DFT results

Boltzmann equation in the hybrid HSE06 run on tetragonal BeGeN4SiZn (I-4), temperature: 300 finished: HSE06-BTE ⟨κl⟩ at 300 K = 55.40 W/m-K, smallest eigenvalue of the HSE06 κl tensor at 300 K = 52.0 W/m-K, lattice thermal conductivity anisotropy ratio κ_max/κ_min at 300 K (BTE, HSE06) = 1.19, average phonon linewidth as a percentage of frequency at 300 K from a BTE calculation at the HSE06 level = 0.36 %, off-diagonal fraction κOD/κL at 300 K from phonon Boltzmann transport at the HSE06 level = 0.17 %
Boltzmann equation in the hybrid HSE06 run on columbite-type calcium metaniobate, temperature: 300 finished: HSE06-BTE ⟨κl⟩ at 300 K = 3.79 W/m-K, smallest principal value of the HSE06 BTE lattice thermal conductivity tensor at 300 K = 2.86 W/m-K, lattice thermal conductivity anisotropy ratio κ_max/κ_min at 300 K (BTE, HSE06) = 1.95, average phonon linewidth as a percentage of frequency at 300 K from a BTE calculation at the HSE06 level = 2.13 %, off-diagonal fraction κOD/κL at 300 K from phonon Boltzmann transport at the HSE06 level = 15.31 %
Boltzmann equation in the hybrid HSE06+D3 run on CdI2-type tin diselenide, temperature: 300 finished: HSE06-BTE ⟨κl⟩ at 300 K = 7.08 W/m-K, smallest principal value of the HSE06 BTE lattice thermal conductivity tensor at 300 K = 2.11 W/m-K, lattice thermal conductivity anisotropy ratio κ_max/κ_min at 300 K (BTE, HSE06) = 4.52, average phonon linewidth as a percentage of frequency at 300 K from a BTE calculation at the HSE06 level = 1.63 %, off-diagonal fraction κOD/κL at 300 K from phonon Boltzmann transport at the HSE06 level = 1.27 %; vs expt.: thermal conductivity = 0.9 W/(m K) (single crystal, along c, 300 K, laser flash)
Boltzmann equation in the hybrid HSE06 run on orthorhombic CdO11V4 (Cmcm), temperature: 300 finished: HSE06-BTE ⟨κl⟩ at 300 K = 1.90 W/m-K, smallest principal value of the HSE06 BTE lattice thermal conductivity tensor at 300 K = 0.80 W/m-K, lattice thermal conductivity anisotropy ratio κ_max/κ_min at 300 K (BTE, HSE06) = 4.28